Calculated properties

Boltzmann equation in PET-MAD, on a structure that the potential relaxed and DFT didn't run on Y2S3 (C2/m), temperature: 300 finished: MLIP-BTE ⟨κ_lat⟩ at 300 K = 2.97 W/(m K), lattice contribution to the thermal conductivity at 300 K, maximum over all directions (Boltzmann transport, machine-learnt potential) = 4.96 W/(m K), phonon thermal conductivity κph in the direction where it is lowest, from the Boltzmann equation with an ML potential at 300 K = 1.16 W/(m K), lattice thermal conductivity anisotropy ratio κ_max/κ_min at 300 K (BTE, machine-learned potential) = 4.29, average isotopically pure lattice thermal conductivity at 300 K (BTE, machine-learning potential) = 2.99 W/(m K), phonon ⟨Γ/ω⟩ at 300 K (MLIP, BTE) = 1.96 %
Boltzmann equation in PET-MAD, on a structure that the potential relaxed and DFT didn't run on thortveitite (Sc2Si2O7) (C2/m), temperature: 300 finished: MLIP-BTE ⟨κ_lat⟩ at 300 K = 9.75 W/(m K), lattice contribution to the thermal conductivity at 300 K, maximum over all directions (Boltzmann transport, machine-learnt potential) = 10.67 W/(m K), phonon thermal conductivity κph in the direction where it is lowest, from the Boltzmann equation with an ML potential at 300 K = 8.84 W/(m K), lattice thermal conductivity anisotropy ratio κ_max/κ_min at 300 K (BTE, machine-learned potential) = 1.21, average isotopically pure lattice thermal conductivity at 300 K (BTE, machine-learning potential) = 9.76 W/(m K), phonon ⟨Γ/ω⟩ at 300 K (MLIP, BTE) = 1.84 % [measured: thermal conductivity 9.3 W/(m K) (polycrystal, 295 K, steady-state thermoreflectance)]
Boltzmann equation in PET-MAD, on a structure that the potential relaxed and DFT didn't run on Ru2TiSn (Fm-3m), temperature: 300 finished: MLIP-BTE ⟨κ_lat⟩ at 300 K = 24.65 W/(m K), lattice contribution to the thermal conductivity at 300 K, maximum over all directions (Boltzmann transport, machine-learnt potential) = 24.65 W/(m K), phonon thermal conductivity κph in the direction where it is lowest, from the Boltzmann equation with an ML potential at 300 K = 24.65 W/(m K), lattice thermal conductivity anisotropy ratio κ_max/κ_min at 300 K (BTE, machine-learned potential) = 1.00, average isotopically pure lattice thermal conductivity at 300 K (BTE, machine-learning potential) = 31.41 W/(m K), phonon ⟨Γ/ω⟩ at 300 K (MLIP, BTE) = 0.24 %
Boltzmann equation in PET-MAD, on a structure that the potential relaxed and DFT didn't run on BeScTiBO6 (R3), temperature: 300, grain: 20 finished: MLIP-BTE ⟨κ_lat⟩ at 300 K = 9.99 W/(m K), lattice contribution to the thermal conductivity at 300 K, maximum over all directions (Boltzmann transport, machine-learnt potential) = 10.58 W/(m K), phonon thermal conductivity κph in the direction where it is lowest, from the Boltzmann equation with an ML potential at 300 K = 8.80 W/(m K), lattice thermal conductivity anisotropy ratio κ_max/κ_min at 300 K (BTE, machine-learned potential) = 1.20, average isotopically pure lattice thermal conductivity at 300 K (BTE, machine-learning potential) = 10.05 W/(m K), phonon ⟨Γ/ω⟩ at 300 K (MLIP, BTE) = 1.42 %